Simulation summary

At the HSE06 level, LiGaSi (F-43m) shows a computed bandgap energy of 0.54 eV. According to PBEsol, GaBP₂ (P3m1) (+3% (0001) biaxial strain, out-of-plane dimension fixed) has a computed bandgap energy of 0.50 eV. As measured, RbH (Fm-3m) has a band gap of 4.91 eV (powder, optical transmission). At the GW (G0W0@PBE) level, NaCl-type rubidium hydride shows a computed bandgap energy of 5.22 eV. At the PBE level, NiPTe₃ (C2/m) shows a computed bandgap energy of 0.00 eV. At the HSE06 level, YHfTaO₆ (yttrium hafnium tantalum oxide) (Pc) shows a computed bandgap energy of 4.99 eV. Experiment gives Zn3Be2Te5 (alloy, F-43m) a smallest direct gap of 2.97 eV (film, doped, 295 K, optical absorption edge). According to HSE06, Zn₃Be₂Te₅ (zinc beryllium telluride) (C2) has a computed bandgap energy of 2.80 eV. In experiments on PtS (P42/mmc), the optical gap is 0.8 eV (300 K, direct). According to GW (G0W0@PBE), tetragonal platinum(II) sulfide has a computed bandgap energy of 1.24 eV. At the r2SCAN+rVV10 level, Tl₄BaS₃ (thallium barium sulfide) (R3̄m) shows a computed bandgap energy of 1.04 eV. According to r2SCAN, LuCuS2 (P3m1) (on the lattice of ScCuS2) has a computed bandgap energy of 1.41 eV. According to PBE, cesium calcium hydride (Pm3̄m) has a computed bandgap energy of 3.15 eV. According to r2SCAN, MgPd2Cd (P4/mmm) has a computed bandgap energy of 0.00 eV. At the HSE06 level, BaPb3Ti4O12 (I4mm) shows a computed bandgap energy of 3.20 eV. According to HSE06, Ba₁₄Er₅NbO₂₄ (barium erbium niobium oxide) (R3̄) (remark: 4f levels left out) has a computed bandgap energy of 4.52 eV. At the RPBE level, In₃Sc₃B₂N₈ (P3m1) shows a computed bandgap energy of 0.47 eV. Measurements on Tl2HgGeSe4 (I-42m) find a band gap of 1.28 eV (tetragonal I-42m, 300 K, optical absorption). At the HSE06 with spin-orbit coupling level, Tl₂HgGeSe₄ (I4̄2m) shows a computed bandgap energy of 0.95 eV. At the DD-r2SCANH with spin-orbit coupling level, MgMoO₄·H₂O (Fddd) shows a computed bandgap energy of 8.72 eV. According to GLLB-SC, yttrium fluoroselenide (R3̄m) has a computed bandgap energy of 4.85 eV. At the r2SCAN level, BaCaSn₂O₆ (barium calcium tin oxide) (P4/mmm) shows a computed bandgap energy of 2.04 eV. According to HSE06, cesium cadmium triiodide (P1̄) has a computed bandgap energy of 4.12 eV. According to HSE06, Cs6AuO2Cl (P-6m2) has a computed bandgap energy of 2.65 eV. As measured, BaRu2As2 (I4/mmm) has a band gap of 0 eV (metallic, no gap). At the r2SCAN level, ThCr2Si2-type BaRu₂As₂ shows a computed bandgap energy of 0.00 eV. When GaAs (F-43m) is measured, the band gap is 1.4 eV (cubic, 298 K). At the HSE06 level, zincblende gallium arsenide (F4̄3m) shows a computed bandgap energy of 1.42 eV. According to PBE, CaMg₃S₄ (calcium magnesium sulfide) (Pm3̄m) has a computed bandgap energy of 2.39 eV. Experimentally, BiCdO2I (alloy, I4/mmm) has a band gap of 2.52 eV (nanostructure, optical absorption edge). According to HSE06, BiCdO₂I (P4mm) has a computed bandgap energy of 2.59 eV. Measurements on unstrained GaP0.5As0.5 (alloy, F-43m) find a band gap of 2.0 eV (300 K). At the HSE06@PBE level, ordered GaP₀.₅As₀.₅ (P3m1) (in the Al₂PAs lattice) shows a computed bandgap energy of 1.53 eV. According to HSE06, K₂CaAs₂ (potassium calcium arsenide) (Immm) has a computed bandgap energy of 0.59 eV. At the optB88-vdW level, HfTi₃AlN₃ (hafnium titanium aluminum nitride) (P6̄m2) shows a computed bandgap energy of 0.00 eV. Measurements on LiO (P63/mmc) at ambient pressure find an optical gap of 3.0 eV (powder, 295 K, UV/Vis diffuse reflectance). At the HSEsol level, hexagonal LiO (P63/mmc) (at 6 GPa) shows a computed bandgap energy of 4.47 eV. When MgO (Fm-3m) is measured, the band gap is 7.8 eV. At the PBE level, rocksalt magnesium oxide shows a computed bandgap energy of 4.51 eV. According to HSE06, CsRb₂H₂(BH₄) (P3m1) has a computed bandgap energy of 4.02 eV. At the HSE06 level, CsLuCdS₃ (cesium lutetium cadmium sulfide) (R3m) shows a computed bandgap energy of 3.26 eV. According to PBE0@PBE, ordered GeS₀.₅Te₀.₅ (R3m) (+1% (0001) biaxial strain, out-of-plane dimension fixed) has a computed bandgap energy of 1.42 eV.